With r²SCAN, we obtain for AuInCr<sub>4</sub>S<sub>8</sub> in F-43m (temperature: 600 K) a median free path (heat carriers) of 4.6 nm, a median speed (heat carriers) of 2.1 km/s and a median lifetime (heat carriers) of 2.7 ps.

Calculations on nickel vacancy (V<sub>Ni</sub>) diffusion in Ni<sub>3</sub>(BO<sub>3</sub>)<sub>2</sub> in Pnnm (ion charge: 2, path: the easiest that leads in all three directions) with r2SCAN+U on a learned potential's paths yield a migration barrier in all three directions of 1.93 eV.

With r²SCAN, we obtain for ScRhSi<sub>3</sub> in Cmmm a field gradient Vzz (Sc) of 1.80 ×10²¹ V/m², a field gradient's asymmetry (Sc) of 0.18, a quadrupole coupling size (Sc) of 9.56 MHz, a highest NQR line (Sc) of 2.04 MHz, a field gradient Vzz (Rh) of -6.05 ×10²¹ V/m² and a field gradient's asymmetry (Rh) of 0.28.

Calculations on the point defect V<sub>Ge</sub><sup>×</sup> (site 3 of 3) in Sn<sub>2</sub>Ge<sub>3</sub>SeTe<sub>4</sub> in Cm (30-atom simulation cell, with respect to the elemental phases) with r2SCAN+rVV10 yield a formation energy of 0.21 eV.

With PBEsol+U, we obtain for TiO<sub>2</sub>-II (uniaxial strain ∥ [010]: +2.4%) a volume of 10.5 Å³/atom. As measured, unstrained TiO2 (P42/mnm) has a volume of 10.39 Å³/atom (diffraction).

With r²SCAN, we obtain for V4Mo3Cr in P4/mmm a theoretical band gap of 0.00 eV.

Calculations on CSe<sub>2</sub> in Cmce (at 0.5 GPa) with DFT-LDA (remark: doubtful: it relaxed to a cell whose proportions differ from the given one's by over 8%) yield a theoretical smallest direct gap of 1.590 eV.

With r2SCAN+rVV10, we obtain for C<sub>6</sub>H<sub>2</sub>K<sub>2</sub>N<sub>2</sub>O<sub>4</sub> in Pnma a nearest neighbours (C–H) of 1.08 Å, a nearest neighbours (C–O) of 1.25 Å, a nearest neighbours (C–N) of 1.33 Å and a nearest neighbours (K–O) of 2.74 Å.